Simulation summary

Y3PtSn3 (C2/m) by r2SCAN → hull distance 27 meV atom⁻¹, E_coh 4.94 eV/atom, DOS at E_F 0.53 per eV per atom, band-structure Sommerfeld coefficient γ_band 8.82 mJ/(mol K²), crystallographic density D_x 7.71 g/cm³, formation energy with SOC -0.962 eV/atom
AuSn2Te (R-3m) by r²SCAN+rVV10 → hull distance 46 meV atom⁻¹, E_coh 3.48 eV/atom, DOS at E_F 0.42 per eV per atom, band-structure Sommerfeld coefficient γ_band 3.96 mJ/(mol K²), crystallographic density D_x 8.92 g/cm³, formation energy with SOC -0.162 eV/atom
Ag2SnAsS4 (P1) by r2SCAN → hull distance 91 meV atom⁻¹, E_coh 3.16 eV/atom, DOS at E_F 0.56 per eV per atom, band-structure Sommerfeld coefficient γ_band 10.48 mJ/(mol K²), crystallographic density D_x 5.27 g/cm³, formation energy with SOC -0.193 eV/atom
Ti5Zn2Ga5 (C2/m) by r2SCAN → hull distance 67 meV atom⁻¹, E_coh 3.79 eV/atom, DOS at E_F 0.46 per eV per atom, band-structure Sommerfeld coefficient γ_band 13.0 mJ/(mol K²), crystallographic density D_x 6.40 g/cm³
LaRhPd (Imma) by r2SCAN → hull distance 36 meV atom⁻¹, E_coh 5.25 eV/atom, DOS at E_F 0.57 per eV per atom, band-structure Sommerfeld coefficient γ_band 3.99 mJ/(mol K²), crystallographic density D_x 10.04 g/cm³
BaCu2RhF8 (C2/m) by r2SCAN → hull distance 153 meV atom⁻¹, E_coh 4.11 eV/atom, DOS at E_F 0.51 per eV per atom, band-structure Sommerfeld coefficient γ_band 14.4 mJ/(mol K²), crystallographic density D_x 4.99 g/cm³
Na2Pu2TiSe6 (C2/m) by r²SCAN+rVV10 → hull distance 62 meV atom⁻¹, E_coh 4.38 eV/atom, DOS at E_F 0.04 per eV per atom, band-structure Sommerfeld coefficient γ_band 1.0 mJ/(mol K²), crystallographic density D_x 6.08 g/cm³, formation energy with SOC -1.566 eV/atom
ordered BaIn0.5Ga1.5Al2 (P-4m2) by r2SCAN → hull distance 25 meV atom⁻¹, E_coh 3.34 eV/atom, DOS at E_F 0.21 per eV per atom, band-structure Sommerfeld coefficient γ_band 2.45 mJ/(mol K²), crystallographic density D_x 4.97 g/cm³
TiTa2V3N6 (P3m1) by PBEsol+DMFT → electronic specific heat coefficient 9.25 mJ/(mol K²)
Ti10GeSb6 (P-31m) by r2SCAN → hull distance 0.0 meV atom⁻¹, E_coh 4.50 eV/atom, DOS at E_F 0.69 per eV per atom, band-structure Sommerfeld coefficient γ_band 27.7 mJ/(mol K²), crystallographic density D_x 6.83 g/cm³, formation energy with SOC -0.621 eV/atom
Nb4NiP (P4/mcc) by r2SCAN → vibrational contribution to the entropy at 50 K 9.0 J/(mol K), vibrational contribution to the entropy at 100 K 45.0 J/(mol K), vibrational contribution to the entropy at 200 K 117.0 J/(mol K), vibrational contribution to the entropy at 298 K 169.2 J/(mol K), vibrational contribution to the entropy at 600 K 268.8 J/(mol K), vibrational contribution to the entropy at 1000 K 344.4 J/(mol K)
Rb2CePaTe4 (P2/m) by r²SCAN+rVV10 → hull distance 16 meV atom⁻¹, E_coh 4.25 eV/atom, DOS at E_F 0.29 per eV per atom, band-structure Sommerfeld coefficient γ_band 5.44 mJ/(mol K²), crystallographic density D_x 5.63 g/cm³, formation energy with SOC -1.375 eV/atom
rhabdophane-type YPO4 by r2SCAN → isochoric heat capacity C_V at T = 50 K 15.0 J/(mol K), isochoric heat capacity C_V at T = 100 K 43.8 J/(mol K), isochoric heat capacity C_V at T = 200 K 79.2 J/(mol K), isochoric heat capacity C_V at T = 298 K 99.6 J/(mol K), isochoric heat capacity C_V at T = 600 K 129.6 J/(mol K), isochoric heat capacity C_V at T = 1000 K 141.6 J/(mol K); vs experiment: YPO4 (I41/amd): heat capacity = 99.24 J/(mol K) (298.15 K, experimental value quoted from Gavrichev et al. 2010)
BaPdPtSn (R3m) by r2SCAN → hull distance 30 meV atom⁻¹, E_coh 4.55 eV/atom, DOS at E_F 0.56 per eV per atom, band-structure Sommerfeld coefficient γ_band 5.28 mJ/(mol K²), crystallographic density D_x 8.94 g/cm³, formation energy with SOC -0.762 eV/atom
ZrZnAl (Imma) by r2SCAN → hull distance 0.0 meV atom⁻¹, E_coh 4.10 eV/atom, DOS at E_F 0.48 per eV per atom, band-structure Sommerfeld coefficient γ_band 3.36 mJ/(mol K²), crystallographic density D_x 5.97 g/cm³
Ti5V7 (P-3m1) by r2SCAN → hull distance 129 meV atom⁻¹, E_coh 4.56 eV/atom, DOS at E_F 1.34 per eV per atom, band-structure Sommerfeld coefficient γ_band 37.8 mJ/(mol K²), crystallographic density D_x 5.36 g/cm³